DFT results

RhCo6Pt (P4/mmm, #123), ε_biax = -3% in the (100) plane | PBEsol+DMFT | electronic specific-heat coefficient γ 96.40 mJ/(mol K²)
FeAlGe (P4/nmm, #129), +6.75% [110]/[001] shear strain | PBEsol+DMFT | electronic specific-heat coefficient γ 4.863 mJ/(mol K²)
TiWCo4Ag2 (P-4m2, #115) | PBEsol+DMFT | electronic specific-heat coefficient γ 5.816 mJ/(mol K²)
LaRu2Si2N (I4/mmm, #139) | PBEsol+DMFT | electronic specific-heat coefficient γ 3.858 mJ/(mol K²)
Ta2MoW3 (Cmmm) | PBEsol+DMFT | electronic specific-heat coefficient γ 7.020 mJ/(mol K²)
TaNbSn (I4mm) | PBEsol+DMFT | electronic specific-heat coefficient γ 3.597 mJ/(mol K²)
FeMn4 (I4/m, #87), under an applied pressure of 8 GPa | PBEsol+DMFT | electronic specific-heat coefficient γ 32.255 mJ/(mol K²)
hexagonal MoP | PBEsol+DMFT | electronic specific-heat coefficient γ 1.968 mJ/(mol K²); vs measured: Sommerfeld coefficient = 2.38 mJ/(mol K²) (from the heat capacity, on a single crystal)
SnNi2Se3 (P-3m1, #164) | PBEsol+DMFT | electronic specific-heat coefficient γ 11.124 mJ/(mol K²)
Hf2CrMn3 (R-3m, #166), -1.5% axial strain in the [1-100] direction | PBEsol+DMFT | electronic specific-heat coefficient γ 51.894 mJ/(mol K²)
Cr6PdPtN2 (Fm-3m, #225), +2.25% [001]/[110] shear strain | PBEsol+DMFT | electronic specific-heat coefficient γ 74.19 mJ/(mol K²)
LuTi2Ga4 (I4/mmm), +1.2% uniaxial strain along [001] | PBEsol+DMFT | electronic specific-heat coefficient γ 16.968 mJ/(mol K²)